Experimental results

TmTc2 (MgZn2 type (C14), P63/mmc, 12 atoms per cell) by measurement -> unit cell volume 216.2 Å³
SrZrO3 (Pnma, Z = 4, quoted experiment) by measurement -> unit cell volume 276.6 Å³
LiBC (hexagonal layered, ordered B-C layers, P63/mmc, 6 atoms per cell, 300 K, x-ray powder diffraction) by measurement -> unit cell volume 46.24 Å³
K2TiSi3O9 (P63/m, Z = 2, diffraction) by measurement -> unit cell volume 394.8 Å³